Computed values

Task: estimate the DFT (r2SCAN) result for Ti2CrPtN (P4/mmm).
Answer: shear modulus 115 GPa, Young's modulus E 292 GPa, transverse contraction ratio 0.26, ρ_calc 9.05 g/cm3, bulk modulus B 206 GPa and A_U 0.21

Task: estimate the DFT (r2SCAN) result for Ba₃SrY₈Cu₄O₂₀ (Pm, monoclinic).
Answer: shear modulus 68.6 GPa, Young's modulus E 176 GPa, transverse contraction ratio 0.28, ρ_calc 6.07 g/cm3, bulk modulus B 131 GPa and A_U 0.43

Q: What does DFT (r2SCAN) give for Sr₂EuCu₂GaO₇ (Ima2, orthorhombic)?
A: The shear modulus is 62.2 GPa, the Young's modulus E is 160 GPa, the transverse contraction ratio is 0.29, the ρ_calc is 6.21 g/cm3, the bulk modulus B is 124 GPa and the A_U is 0.15.

Q: What does r2SCAN+rVV10 give for Cs₆Ho₂₁S₃₄Cl (C2/m, monoclinic)?
A: The shear modulus is 28.7 GPa, the Young's modulus E is 72.2 GPa, the transverse contraction ratio is 0.26, the ρ_calc is 5.36 g/cm3, the bulk modulus B is 49.5 GPa and the A_U is 0.17.

Q: What does DFT (r2SCAN) give for AuSn₅P₄ (I4/mmm, tetragonal)?
A: The shear modulus is 37.5 GPa, the Young's modulus E is 97.0 GPa, the transverse contraction ratio is 0.29, the ρ_calc is 6.98 g/cm3, the bulk modulus B is 78.7 GPa and the A_U is 1.1.

Q: What does DFT (r2SCAN) give for La₃Mg₃Pd₂Pt (P6̄2m, hexagonal)?
A: The shear modulus is 21.7 GPa, the Young's modulus E is 58.8 GPa, the transverse contraction ratio is 0.35, the ρ_calc is 6.94 g/cm3, the bulk modulus B is 65.8 GPa and the A_U is 0.39.

Q: What does DFT (r2SCAN) give for YZrIr (Pnma)?
A: The shear modulus is 31.9 GPa, the Young's modulus E is 87.2 GPa, the transverse contraction ratio is 0.37, the ρ_calc is 9.21 g/cm3, the bulk modulus B is 110 GPa and the A_U is 0.26.

Task: estimate the r2SCAN+rVV10 result for Hg₃Se₂S (Cmc2₁, orthorhombic).
Answer: shear modulus 12.4 GPa, Young's modulus E 34.7 GPa, transverse contraction ratio 0.40, ρ_calc 7.87 g/cm3, bulk modulus B 55.3 GPa and A_U 0.34

Q: What does DFT (r2SCAN) give for Cu₄GaP₁₀ (R3m, rhombohedral)?
A: The shear modulus is 44.2 GPa, the Young's modulus E is 114 GPa, the transverse contraction ratio is 0.28, the ρ_calc is 4.16 g/cm3, the bulk modulus B is 87.1 GPa and the A_U is 0.46.

Q: What does DFT (r2SCAN) give for NiAs-type BaO?
A: The shear modulus is 30 GPa and the Young's modulus E is 78 GPa.
Experiment gives BaO (Fm-3m) a shear modulus of 35.4 GPa.

Task: estimate the r2SCAN+U result for U₃O₈ (Cmcm, orthorhombic).
Answer: shear modulus 59.0 GPa, Young's modulus E 157 GPa, transverse contraction ratio 0.33, ρ_calc 8.23 g/cm3, bulk modulus B 150 GPa and A_U 4.5
Experiment gives U3O8 (Cmcm) a density of 8.38 g/cm³ (β, orthorhombic). Experiment gives U3O8 (Amm2) a Young's modulus of 172.2 GPa (293 K).

Q: What does r2SCAN+rVV10 give for Ni9Cu3Ge10Si2 (Pm)?
A: The shear modulus is 51 GPa and the Young's modulus E is 136 GPa.